Ti2RhIr5 [Amm2] / r2SCAN / main component Vzz of the EFG tensor at Rh 1.78 ×10²¹ V/m²
MgCrN2 [P63/mmc] / r2SCAN / E above hull 54 meV per atom / cohesive energy Ec 4.51 eV/atom / ρ 5.00 g/cc
C4H12F4O2S2Sn2 [P-1], at 4.5 GPa / HSE06+D3(BJ) / computed smallest direct gap 5.244 eV
PuK₂As₂O₆ [C2/m] / r2SCAN / magnetisation μ0M 0.22 T
CaBa₂F₈ [Cm] / r2SCAN / stiffness matrix element C46 7.7 GPa
bixbyite indium oxide [Ia3̄] / HSE06 / mean atomic volume 13.0 Å³/atom; vs measured: volume 12.94 Å³/atom (diffraction)
W(110) on HfC(110) (rock salt type) / r2SCAN+rVV10 / vertical distance across the interface 1.75 Å
GaZr₃ [Pm3̄n] / r2SCAN / intensity reflection coefficient at 450 nm 61 % / intensity reflection coefficient at 550 nm 60 % / intensity reflection coefficient at 633 nm 61 % / intensity reflection coefficient at 650 nm 61 %
AlCr₂ScO₆ [R3] / HSEsol / computed band-gap energy 4.37 eV
aluminum antimonate [I4₁md] / HSE06 / computed band-gap energy 3.46 eV
Dy₂O₂CN₂ [P3̄m1], at 300 K / r2SCAN / median phonon MFP for thermal transport 30 nm / median vg (heat carriers) 2.7 km/s / median lifetime of heat-carrying phonons 11 ps
Cu2Al7 [P-31m], on the lattice of Ag2Al7 / MS-B86bl (remark: doubtful) / DOS within ~0.2 eV of EF 0.359 states/eV per atom